Values from experiment

compound	unit-cell volume (measured)
PbWO4 (stolzite, I41/a, Z = 4)	359.8 Å³, or 14.99 Å³ per atom
Na2C4O7N4H10 (P-1, Z = 2, 298 K, diffraction)	534.1 Å³, or 9.89 Å³ per atom
WC (β, B1 (rock-salt), Fm-3m, Z = 4, spark-prepared under oil)	76.77 Å³, or 9.60 Å³ per atom
Pr3MoO7 (P212121, Z = 4, 293 K, diffraction)	625.1 Å³, or 14.21 Å³ per atom
BaB6 (CaB6 type, Pm-3m, 7 atoms per cell, 300 K, X-ray diffraction)	77.89 Å³, or 11.13 Å³ per atom
Cs2Ga6Ge3Te14 (trigonal, P-3m1, 25 atoms per cell)	840.8 Å³, or 33.63 Å³ per atom
Mo2Zr (MgCu2 type, Fd-3m, Z = 8, 68 wt% Mo alloy annealed at 1350 C for 150 h)	427 Å³, or 17.79 Å³ per atom
BaVSeO5F (Pbca, 72 atoms per cell, 293 K, diffraction)	1112 Å³, or 15.45 Å³ per atom
ZnMn2Se4 (spinel, Fd-3m, 56 atoms per cell)	1295 Å³, or 23.13 Å³ per atom
Bi2Te3 (tellurobismuthite, R-3m, hexagonal axes, Z = 3, natural mineral, trace Se, X-ray powder diffraction)	508.4 Å³, or 33.89 Å³ per atom
Li2CuO2 (Immm, 10 atoms per cell, diffraction)	98.02 Å³, or 9.80 Å³ per atom
H4CSN2O2 (P-1, 40 atoms per cell, 295 K, diffraction)	402.9 Å³, or 10.07 Å³ per atom
Nb3Sn (beta-W type, Pm-3n, Z = 2, constant across 50-90 at.% Nb samples)	148.1 Å³, or 18.51 Å³ per atom
MnO2 (Pnma, Z = 4, diffraction)	118.5 Å³, or 9.87 Å³ per atom
Cs2HgPdCl6 (I4/mmm, Z = 2, diffraction)	600.6 Å³, or 30.03 Å³ per atom
Al3Pt5 (Ge3Rh5 type, Pbam, 16 atoms per cell, powder XRD with LaB6 standard)	229.4 Å³, or 14.34 Å³ per atom
NbSi2 (C40, P6222, Z = 3)	131.5 Å³, or 14.61 Å³ per atom
C8H12IN3 (P-1, 48 atoms per cell, 143 K, diffraction)	546.4 Å³, or 11.38 Å³ per atom
Na3AlSe3 (P21/c, Z = 4, diffraction)	712.8 Å³, or 25.46 Å³ per atom
LiAsSe2 (Cc, Z = 4, 100 K, diffraction)	347.8 Å³, or 21.74 Å³ per atom
C18H16BrS8 (P-1, 43 atoms per cell, 293 K, diffraction)	531 Å³, or 12.35 Å³ per atom
RhAs (Pnma, 8 atoms per cell)	123.3 Å³, or 15.41 Å³ per atom
Cr2MnO4 (spinel, Fd-3m, Z = 8)	601.2 Å³, or 10.74 Å³ per atom
MnTe2 (Pa-3, Z = 4)	334.7 Å³, or 27.89 Å³ per atom